Computed values

Within DFT (PBEsol), CdHgTe2 (space group P-4m2) is found to have a lowest zone-center optical phonon frequency (negative if imaginary) of 25.56 cm-1, a directionally averaged linear coefficient of thermal expansion (CTE) at 300 K of 5.417 ppm/K, an overall Grueneisen parameter (T = 300 K) of 0.573, a constant-pressure heat capacity (Cp) at 300 K of 98.00 J/(mol K) and an entropy at 298.15 K of 201.64 J/(mol K). CsZnSb (space group P63/mmc) (element: Cs) was studied in PBEsol, harmonic, at constant volume, where its PBEsol harmonic phonon heat capacity C_V at 298 K equals 73.2 J/(mol K). RbCdP (space group P63/mmc) was studied in a learned potential, harmonic, on a structure that the potential relaxed and DFT didn't, where its first phononic band gap edge ratio from a machine-learned interatomic potential (upper/lower, 1 when there is no gap) equals 1.91, its E_ZP (ML potential) equals 24.9 meV atom⁻¹ and its vibrational contribution to the entropy at T = 298 K (ML potential) equals 125.7 J/(mol K). NiAs-type PtSn (space group P63/mmc) (at 6 GPa) was studied in DFT (PBEsol), where its entropy at 298.15 K equals 80.02 J/(mol K). Within PBEsol+DMFT at 600 K with a fixed double counting, paramagnetic, TiFe (space group Pm-3m) (double counting: fixed, kelvin: 600) is found to have an E_g (DMFT, paramagnetic) of 0.0 eV, a DMFT mass enhancement of 1.3, a γ per formula unit (DMFT) of 1.5 mJ/(mol K²), a largest PM-state long-lived site magnetic moment along one axis calculated with DMFT of 0.1 Bohr magnetons and a largest instantaneous local magnetic moment along one axis from DMFT of 1.65 Bohr magnetons. When TiFe (CsCl type, Pm-3m) is measured, the band gap is 0 eV (a metal, no gap) and the Sommerfeld coefficient is 0.18 mJ/(mol K²) (annealed). Within r2SCAN, harmonic, LiPtH2 (space group R-3m) is found to have a band-edge frequency ratio f_upper/f_lower of the first phononic bandgap calculated with r2SCAN (1 if no gap exists) of 1.64, a zero-point energy (r2SCAN) of 141.7 meV atom⁻¹ and a vibrational entropy S_vib at 298 K (r2SCAN) of 64.0 J/(mol K). NaAcTe2 (space group R-3m) (element: Na) was studied in r2SCAN, harmonic, at constant volume, where its r2SCAN harmonic phonon heat capacity at 298 K equals 98.0 J/(mol K). K4BeP2 (space group R-3m) was studied in PET-OMAD-S (machine-learned potential), where its entropy at 298.15 K equals 268.17 J/(mol K). B2NAs (space group P-4m2) was studied in DFT (PBEsol), where its lowest zone-center optical phonon frequency (negative if imaginary) equals 304.6 cm-1, its directionally averaged linear coefficient of thermal expansion (CTE) at 300 K equals 5.082 ppm/K, its basal-plane linear expansion coefficient α_⊥ at 300 K equals 6.447 ppm/K, its CTE ∥ c at 300 K equals 2.350 ppm/K, its overall Grueneisen parameter (T = 300 K) equals 1.193 and its constant-pressure heat capacity (Cp) at 300 K equals 60.12 J/(mol K). Within DFT (PBEsol), Na2HgO2 (space group I4/mmm) is found to have a lowest zone-center optical phonon frequency (negative if imaginary) of 103.9 cm-1, a directionally averaged linear coefficient of thermal expansion (CTE) at 300 K of 26.57 ppm/K, a basal-plane linear expansion coefficient α_⊥ at 300 K of 35.66 ppm/K, a CTE ∥ c at 300 K of 8.380 ppm/K, an overall Grueneisen parameter (T = 300 K) of 1.497 and a constant-pressure heat capacity (Cp) at 300 K of 112.95 J/(mol K). cubic Laves phase YAl2 was studied in DFT (PBEsol), where its lowest zone-center optical phonon frequency (negative if imaginary) equals 159.1 cm-1, its directionally averaged linear coefficient of thermal expansion (CTE) at 300 K equals 11.29 ppm/K, its overall Grueneisen parameter (T = 300 K) equals 1.470, its constant-pressure heat capacity (Cp) at 300 K equals 70.68 J/(mol K) and its entropy at 298.15 K equals 84.33 J/(mol K). W was studied in PET-OMAD-S (machine-learned potential), where its directionally averaged linear coefficient of thermal expansion (CTE) at 300 K equals 5.204 ppm/K, its overall Grueneisen parameter (T = 300 K) equals 1.829, its constant-pressure heat capacity (Cp) at 300 K equals 24.00 J/(mol K) and its entropy at 298.15 K equals 33.83 J/(mol K). Experimentally, it has a linear thermal expansion coefficient of 4.6 10⁻⁶/K (α), a Grüneisen parameter of 1.62 (bcc), a heat capacity of 25.4 J/(mol K) (bcc, 273 to 373 K) and a standard entropy of 7.8 cal/(mol K) (Na type (bcc), 298 K). B2 MgAg was studied in DFT (PBEsol), where its directionally averaged linear coefficient of thermal expansion (CTE) at 300 K equals 20.71 ppm/K, its overall Grueneisen parameter (T = 300 K) equals 2.020, its constant-pressure heat capacity (Cp) at 300 K equals 49.44 J/(mol K) and its entropy at 298.15 K equals 74.80 J/(mol K). As measured, it has a linear thermal expansion coefficient of 21 10⁻⁶/K (293 K) and a heat capacity of 48.8 J/(mol K) (290 to 373 K, mean over 17-100 C). RbBiTe2 (space group R-3m) (temperature: 300) was studied in PET-OMAD, anharmonic (SCPH), at 300 K (on a structure that the potential relaxed and DFT didn't), where its equilibrium volume at 300 K (SCPH, MLIP) equals 38.64 Å^3/atom and its vibrational entropy at 300 K from SCPH with a machine-learning potential equals 209.6 J/(mol K). Within DFT (PBEsol), NbAs (space group I41md) is found to have a lowest zone-center optical phonon frequency (negative if imaginary) of 150.0 cm-1, a directionally averaged linear coefficient of thermal expansion (CTE) at 300 K of 6.160 ppm/K, an overall Grueneisen parameter (T = 300 K) of 1.471, a constant-pressure heat capacity (Cp) at 300 K of 45.94 J/(mol K) and an entropy at 298.15 K of 53.64 J/(mol K). Measurements on NbAs (I41md) find a heat capacity of 46.08 J/(mol K) (Weyl semimetal phase, single crystal, 300 K, thermal relaxation calorimetry). Within PET-OMAD-S (machine-learned potential), hexagonal WC (space group P-6m2) is found to have a lowest zone-center optical phonon frequency (negative if imaginary) of 626.9 cm-1, a directionally averaged linear coefficient of thermal expansion (CTE) at 300 K of 3.686 ppm/K, a basal-plane linear expansion coefficient α_⊥ at 300 K of 3.842 ppm/K, a CTE ∥ c at 300 K of 3.375 ppm/K, an overall Grueneisen parameter (T = 300 K) of 1.435 and a constant-pressure heat capacity (Cp) at 300 K of 35.24 J/(mol K). In the lab, it shows a linear thermal expansion coefficient of 5.2 10⁻⁶/K (hexagonal, 293 to 2073 K), a linear thermal expansion coefficient of 5.2 10⁻⁶/K (hexagonal, in the basal plane, 273 to 2673 K), a linear thermal expansion coefficient of 4.2 10⁻⁶/K (along c) and a heat capacity of 35.72 J/(mol K) (300 K). Within DFT (PBE), wurtzite BeO is found to have an entropy at 298.15 K of 14.428 J/(mol K). Experiment gives it a standard entropy of 13.8 J/(mol K) (298 K). Ru3Ag (space group P4/mmm) was studied in DFT (PBEsol), where its lowest zone-center optical phonon frequency (negative if imaginary) equals 113.6 cm-1, its directionally averaged linear coefficient of thermal expansion (CTE) at 300 K equals 10.09 ppm/K, its overall Grueneisen parameter (T = 300 K) equals 2.607, its constant-pressure heat capacity (Cp) at 300 K equals 100.72 J/(mol K) and its entropy at 298.15 K equals 137.52 J/(mol K). NaAuF4 (space group P4/mbm) (element: Na) was studied in a learned potential, harmonic, at constant volume, on a structure that the potential relaxed and DFT didn't, where its harmonic phonon heat capacity at 298 K calculated with a machine-learned potential equals 126.6 J/(mol K). Within PET-OMAD-S (machine-learned potential), RbLaS2 (space group R-3m) is found to have a lowest zone-center optical phonon frequency (negative if imaginary) of 68.99 cm-1, a directionally averaged linear coefficient of thermal expansion (CTE) at 300 K of 21.38 ppm/K, a basal-plane linear expansion coefficient α_⊥ at 300 K of 17.34 ppm/K, a CTE ∥ c at 300 K of 29.45 ppm/K, an overall Grueneisen parameter (T = 300 K) of 1.538 and a constant-pressure heat capacity (Cp) at 300 K of 99.16 J/(mol K). Al was studied in DFT (PBEsol), where its directionally averaged linear coefficient of thermal expansion (CTE) at 300 K equals 19.65 ppm/K, its overall Grueneisen parameter (T = 300 K) equals 2.055, its constant-pressure heat capacity (Cp) at 300 K equals 23.86 J/(mol K) and its entropy at 298.15 K equals 26.89 J/(mol K). Measurements on it find a linear thermal expansion coefficient of 23 10⁻⁶/K (fcc, 298 K), a Grüneisen parameter of 2.1 (close-packed), a heat capacity of 24.4 J/(mol K) (near room temperature) and a standard entropy of 28.33 J/(mol K) (298.15 K). Within harmonic phonons (r2SCAN+U, with PBEsol+U's Born charges), LiCo2AlO4 (space group Cmmm) (element: Li) is found to have a r2SCAN+U top-to-bottom frequency ratio of the first phonon gap (1 if gapless) of 1, a phonon zero-point energy E_ZP from r2SCAN with a Hubbard U correction of 67.6 meV atom⁻¹, a vibrational entropy at 298 K (r2SCAN+U) of 133.6 J/(mol K), a C_V at 298 K (harmonic, r²SCAN+U) of 152.8 J/(mol K), a r2SCAN+U lithium phonon band center of 278 cm-1 and an average Li force constant from r2SCAN with a Hubbard U correction of 35 N/m. AlAs was studied in PET-OMAD-S (machine-learned potential), where its directionally averaged linear coefficient of thermal expansion (CTE) at 300 K equals 3.954 ppm/K, its overall Grueneisen parameter (T = 300 K) equals 0.498, its constant-pressure heat capacity (Cp) at 300 K equals 44.38 J/(mol K) and its entropy at 298.15 K equals 56.18 J/(mol K). Experimentally, it has a linear thermal expansion coefficient of 5.2 10⁻⁶/K (300 K), a Grüneisen parameter of 0.66 (high-temperature value, thermal expansion), a heat capacity of 43.2 J/(mol K) (300 K, handbook value) and a standard entropy of 60.25 J/(mol K) (298.15 K). Within PET-OMAD-S (machine-learned potential), ZnHgTe2 (space group P-4m2) is found to have a directionally averaged linear coefficient of thermal expansion (CTE) at 300 K of 6.491 ppm/K, an overall Grueneisen parameter (T = 300 K) of 0.671, a constant-pressure heat capacity (Cp) at 300 K of 97.56 J/(mol K) and an entropy at 298.15 K of 191.44 J/(mol K). CaGeN2 (space group Pna21) was studied in a learned potential, quasi-harmonic to first order, at constant pressure, on a structure that the potential relaxed and DFT didn't, where its constant-pressure heat capacity at 300 K from a machine-learning potential equals 73.6 J/(mol K). Heusler LaCu2In was studied in PBEsol, harmonic, where its ratio of upper to lower edge frequency of the lowest phonon band gap (PBEsol, 1 if no gap) equals 1.21, its E_ZPE from PBEsol phonons equals 18.7 meV atom⁻¹, its phonon entropy at 298 K calculated with the PBEsol functional equals 181.6 J/(mol K) and its PBEsol harmonic phonon heat capacity C_V at 298 K equals 97.6 J/(mol K). CaNiN (space group P4/mmm) was studied in PBEsol, harmonic, at constant volume, where its PBEsol harmonic phonon heat capacity C_V at 298 K equals 60.3 J/(mol K). Within DFT (PBEsol), pyrite-type RuS2 (space group Pa-3) is found to have a lowest zone-center optical phonon frequency (negative if imaginary) of 178.7 cm-1, a directionally averaged linear coefficient of thermal expansion (CTE) at 300 K of 5.949 ppm/K, an overall Grueneisen parameter (T = 300 K) of 1.495, a constant-pressure heat capacity (Cp) at 300 K of 62.19 J/(mol K) and an entropy at 298.15 K of 55.77 J/(mol K). In experiments on it, the heat capacity is 14.861 cal/(mol K) (298 K) and the standard entropy is 56.04 J/(mol K) (powder, 298.15 K, adiabatic calorimetry). Within PBEsol, harmonic, BaTe3 (space group P-421m) is found to have a ratio of upper to lower edge frequency of the lowest phonon band gap (PBEsol, 1 if no gap) of 1, an E_ZPE from PBEsol phonons of 15.5 meV atom⁻¹, a phonon entropy at 298 K calculated with the PBEsol functional of 199.2 J/(mol K) and a PBEsol harmonic phonon heat capacity C_V at 298 K of 98.4 J/(mol K). W3Pt (space group P21/m) was studied in a learned potential, quasi-harmonic to first order, at constant pressure, on a structure that the potential relaxed and DFT didn't, where its constant-pressure heat capacity at 300 K from a machine-learning potential equals 96.0 J/(mol K). Li4HgP2 (space group R3m) was studied in a learned potential, quasi-harmonic to first order, at constant pressure, on a structure that the potential relaxed and DFT didn't, where its constant-pressure heat capacity at 300 K from a machine-learning potential equals 158.2 J/(mol K). MgIrGe (space group Pnma) was studied in a learned potential, quasi-harmonic to first order, at constant pressure, on a structure that the potential relaxed and DFT didn't, where its constant-pressure heat capacity at 300 K from a machine-learning potential equals 71.1 J/(mol K).